Calculated properties

Crystal, Symmetry, Case, Functional, Remark, Result, experiment
Co3Ir2, P2/c, -, r²SCAN, -, net magnetic moment 1.31 μB per atom, -
intermetallic Ag₂Au₃In₂, "C2/m, #12", -, r²SCAN, -, mean Bader basin volume (Ag) 17.7 Å³; mean Bader basin volume (Au) 20.3 Å³; mean Bader basin volume (In) 17.2 Å³, -
BaGaSi (barium gallium silicide), "P6₃/mmc, #194", -, r²SCAN, "metallic, and in good metals electrons carry most of the heat", bulk over shear modulus 1.24; longitudinal sound speed 4.79 km/s; transverse sound speed 2.99 km/s; mean sound speed 3.29 km/s; Debye temperature 328 K; minimum lattice thermal conductivity 0.67 W/(m K), -
SrLa₃Ni₂O₈ (strontium lanthanum nickel oxide), "Amm2, #38", -, r2SCAN+U, -, density 6.73 g/cm³; energy above competing phases -12 meV/atom, -
Ca₃Sr₃As₄P₂, "P6̄2m, #189", -, HSE06+SOC, -, "undoped conductivity over relaxation time (a, 300 K) 2.2e-06 ×10¹⁸ per Ω m s; undoped conductivity over relaxation time (a, 600 K) 0.0033 ×10¹⁸ per Ω m s; undoped conductivity over relaxation time (a, 900 K) 0.049 ×10¹⁸ per Ω m s; undoped conductivity over relaxation time (c, 300 K) 1.4e-05 ×10¹⁸ per Ω m s; undoped conductivity over relaxation time (c, 600 K) 0.022 ×10¹⁸ per Ω m s; undoped conductivity over relaxation time (c, 900 K) 0.36 ×10¹⁸ per Ω m s", -
Y₅Sb₄ (yttrium antimonide), "P6₃/mcm, #193", -, r2SCAN+rVV10, -, volume 26.7 Å³ per atom, -
SrCu₃Si₂ (strontium copper silicide), "C2/m, #12", -, r²SCAN, -, states at the Fermi level 0.40 per eV per atom, -
Rb₂Hg₂SnTe₄ (rubidium mercury tin telluride), "C2/m, #12", antisite tin on the mercury sublattice (Sn_Hg), r2SCAN+rVV10 with HSE06 band edges, further charges may be stable, zero phonon line (electron capture at charge +2) 0.55 eV; relaxation energy (electron capture at charge +2) 0.22 eV; mean phonon energy (electron capture at charge +2) 12 meV; lower bound on the Huang Rhys factor (electron capture at charge +2) 19.1; classical barrier to nonradiative capture (electron capture at charge +2) 0.13 eV; emission peak if radiative (electron capture at charge +2) 0.33 eV, -
Rb₂LiDyBr₆ (rubidium lithium dysprosium bromide), "Fm3̄m, #225", electrons, r2SCAN+SOC, -, highest power factor over relaxation time (300 K) 13 ×10¹⁰ W/(m K² s); highest power factor over relaxation time (600 K) 27 ×10¹⁰ W/(m K² s); highest power factor over relaxation time (900 K) 33 ×10¹⁰ W/(m K² s), -
thiourea (CH₄N₂S) phase VI, -, pressure: 1 GPa, rVV10, -, hole mass (harmonic mean over directions) 1.914 m_e, -
Ca₂Ge₃O₈, "C2/m, #12", "lithium substitutional on calcium (Li_Ca), in the growth regime where the defect forms most readily", r2SCAN with HSE06 band edges, further charges may be stable, formation energy with Fermi level at valence band top (charge +1) 1.68 eV; formation energy with Fermi level at valence band top (charge 0) 1.74 eV; formation energy with Fermi level at valence band top (charge -1) 3.31 eV, -
SrCa2As2, P-3m1, -, r²SCAN, -, bulk modulus 40 GPa, -
intermetallic SrPdZn₃, "Cmcm, #63", -, r²SCAN, -, field gradient Vzz (Sr) 3.33 ×10²¹ V/m²; field gradient's asymmetry (Sr) 0.12; quadrupole coupling size (Sr) 24.5 MHz; highest NQR line (Sr) 4.09 MHz; field gradient Vzz (Pd) -4.87 ×10²¹ V/m²; field gradient's asymmetry (Pd) 0.35, -
PtVS₃Se, "P3m1, #156", spin-unpolarized, TM, -, calculated band gap 0.00 eV, -
intermetallic Pd₂Bi₅, "C2/c, #15", -, r2SCAN+rVV10, -, states at Fermi level with spin-orbit coupling 0.40 per eV per atom, -
EuCu₄P₃ (europium copper phosphide), "P4/mmm, #123", -, GGA-PBEsol, -, lattice constant a 3.956 Å; lattice constant c 7.384 Å; density 7.172 g/cm³; mean distance to the nearest neighbour 2.410 Å, "a = 4.058, c = 7.44 Å (293 K, diffraction)"